DFT results

* Lu₃Y₇In₆ (P6̄2m, hexagonal): DFT-r2SCAN maximum atomic magnetic moment μ_max 0.10 Bohr magnetons, magnetic polarization J 0.02 T, magnitude of the spin polarization at the Fermi level 12 %, magnetic energy difference ΔE = E_other − EFM (lowest-energy other order) 8 meV per magnetic atom
* rock-salt europium(II) oxide: DFT-r2SCAN maximum atomic magnetic moment μ_max 6.65 Bohr magnetons, magnetic polarization J 2.53 T, magnitude of the spin polarization at the Fermi level 84 %, magnetic energy difference ΔE = E_other − EFM (lowest-energy other order) 22 meV per magnetic atom; vs expt.: ordered moment 6.9 μB (rock salt, for Eu), saturation magnetisation 2.37 T
* BeMnO₃ (R3̄c, rhombohedral): r2SCAN+U maximum atomic magnetic moment μ_max 2.55 Bohr magnetons, magnetic polarization J 0.00 T, magnetic energy difference ΔE = E_other − EFM (lowest-energy other order) -29 meV per magnetic atom
* Fe₈Zn₂C (Cmmm, orthorhombic): DFT-r2SCAN maximum atomic magnetic moment μ_max 2.84 Bohr magnetons, magnetic polarization J 1.81 T, magnitude of the spin polarization at the Fermi level 29 %, magnetic energy difference ΔE = E_other − EFM (lowest-energy other order) 26.3 meV per magnetic atom
* Fe₂MoO₆ (P4₂/mmc, tetragonal): DFT-PBE maximum atomic magnetic moment μ_max 3.14 Bohr magnetons, magnetic polarization J 0.00 T, magnetic energy difference ΔE = E_other − EFM (lowest-energy other order) -326.8 meV per magnetic atom
* LiFeCl3 (P63/mmc): DFT-PBE maximum atomic magnetic moment μ_max 3.26 Bohr magnetons, magnetic polarization J 0.00 T, magnetic energy difference ΔE = E_other − EFM (lowest-energy other order) -7 meV per magnetic atom
* YCoSi (Pnma, orthorhombic): r2SCAN+rVV10 maximum atomic magnetic moment μ_max 1.05 Bohr magnetons, magnetic polarization J 0.00 T, magnitude of the spin polarization at the Fermi level 0.0 %, magnetic energy difference ΔE = E_other − EFM (lowest-energy other order) -35 meV per magnetic atom
* Li₂TcI₆ (P3̄1m, trigonal): r2SCAN+rVV10 maximum atomic magnetic moment μ_max 2.15 Bohr magnetons, magnetic polarization J 0.00 T, magnetic energy difference ΔE = E_other − EFM (lowest-energy other order) -38 meV per magnetic atom
* CoSiP (Pmn2₁, orthorhombic): DFT-r2SCAN maximum atomic magnetic moment μ_max 0.19 Bohr magnetons, magnetic polarization J 0.04 T, magnitude of the spin polarization at the Fermi level 23 %, magnetic energy difference ΔE = E_other − EFM (lowest-energy other order) 3 meV per magnetic atom
* Eu(OH)₂Cl (P2₁/m, monoclinic): r2SCAN+rVV10 (remark: the magnetic order is undecided) maximum atomic magnetic moment μ_max 5.98 Bohr magnetons, magnetic polarization J 0.00 T, magnetic energy difference ΔE = E_other − EFM (lowest-energy other order) 0.0 meV per magnetic atom
* FeVMoO₇ (Pm, monoclinic): DFT-PBE maximum atomic magnetic moment μ_max 3.43 Bohr magnetons, magnetic polarization J 0.00 T, magnetic energy difference ΔE = E_other − EFM (lowest-energy other order) -36 meV per magnetic atom; vs expt.: FeVMoO7 (P-1): ordered moment 4 μB (for Fe, at 4 K, by neutron diffraction)
* Gd2CuO2N (Immm): r2SCAN+rVV10 maximum atomic magnetic moment μ_max 6.80 Bohr magnetons, magnetic polarization J 0.00 T, magnetic energy difference ΔE = E_other − EFM (lowest-energy other order) -7 meV per magnetic atom
* antiperovskite Mn₃PdN (Pm3̄m, cubic): DFT-r2SCAN maximum atomic magnetic moment μ_max 3.32 Bohr magnetons, magnetic polarization J 0.00 T, magnitude of the spin polarization at the Fermi level 0.0 %, magnetic energy difference ΔE = E_other − EFM (lowest-energy other order) -104 meV per magnetic atom
* NaMnVO4 (Pnma): r2SCAN+U+rVV10 maximum atomic magnetic moment μ_max 4.12 Bohr magnetons, magnetic polarization J 0.00 T, magnetic energy difference ΔE = E_other − EFM (lowest-energy other order) -5 meV per magnetic atom
* Gd₂MgMnO₆ (P2₁/c, monoclinic): DFT-PBE maximum atomic magnetic moment μ_max 6.79 Bohr magnetons, magnetic polarization J 0.00 T, magnetic energy difference ΔE = E_other − EFM (lowest-energy other order) -9 meV per magnetic atom
* TaVMn (Imma, orthorhombic): DFT-PBE maximum atomic magnetic moment μ_max 0.83 Bohr magnetons, magnetic polarization J 0.00 T, magnitude of the spin polarization at the Fermi level 0.0 %, magnetic energy difference ΔE = E_other − EFM (lowest-energy other order) -6 meV per magnetic atom
* NiCoMn₂Te₄ (P1, triclinic): DFT-r2SCAN (remark: the magnetic order is undecided) maximum atomic magnetic moment μ_max 4.29 Bohr magnetons, magnetic polarization J 0.26 T
* stannite copper manganese tin sulfide: DFT-r2SCAN maximum atomic magnetic moment μ_max 4.15 Bohr magnetons, magnetic polarization J 0.00 T, magnetic energy difference ΔE = E_other − EFM (lowest-energy other order) -11 meV per magnetic atom; vs expt.: ordered moment 4.28 μB (single crystal, for Mn, 2 K, single-crystal neutron diffraction), saturation moment per atom 0.5875 μB (in a saturating field, 1.4 K, vibrating-sample magnetometry)
* trivanadium pentoxide (P2₁/c, monoclinic): r2SCAN+U maximum atomic magnetic moment μ_max 1.46 Bohr magnetons, magnetic polarization J 0.65 T, magnetic energy difference ΔE = E_other − EFM (lowest-energy other order) 7.3 meV per magnetic atom; vs expt.: V3O5 (P2/c): ordered moment 1.28 μB (for V, the largest among four V sites, at 1.5 K, by neutron diffraction, on a powder)
* K₂FeCl₆ (I4/mmm, tetragonal): DFT-PBE maximum atomic magnetic moment μ_max 1.82 Bohr magnetons, magnetic polarization J 0.00 T, magnetic energy difference ΔE = E_other − EFM (lowest-energy other order) -6 meV per magnetic atom
* zinc-blende FeAs (F-43m): DFT-r2SCAN maximum atomic magnetic moment μ_max 3.23 Bohr magnetons, magnetic polarization J 0.00 T, magnitude of the spin polarization at the Fermi level 0.0 %, magnetic energy difference ΔE = E_other − EFM (lowest-energy other order) -334.2 meV per magnetic atom; vs expt.: FeAs (MnP type, Pnma): ordered moment 0.5 μB (for Fe, double-helical spin order)
* KAgZnF₆ (R3̄m, rhombohedral): DFT-r2SCAN maximum atomic magnetic moment μ_max 0.86 Bohr magnetons, magnetic polarization J 0.00 T, magnetic energy difference ΔE = E_other − EFM (lowest-energy other order) -87 meV per magnetic atom
* LiTl2FeCl6 (Fm-3m): r2SCAN+U+rVV10 maximum atomic magnetic moment μ_max 4.06 Bohr magnetons, magnetic polarization J 0.00 T, magnetic energy difference ΔE = E_other − EFM (lowest-energy other order) -10.5 meV per magnetic atom
* Cs₂FeCl₆ (Fm3̄m, cubic): r2SCAN+U maximum atomic magnetic moment μ_max 3.79 Bohr magnetons, magnetic polarization J 0.17 T, magnitude of the spin polarization at the Fermi level 99 %, magnetic energy difference ΔE = E_other − EFM (lowest-energy other order) 12 meV per magnetic atom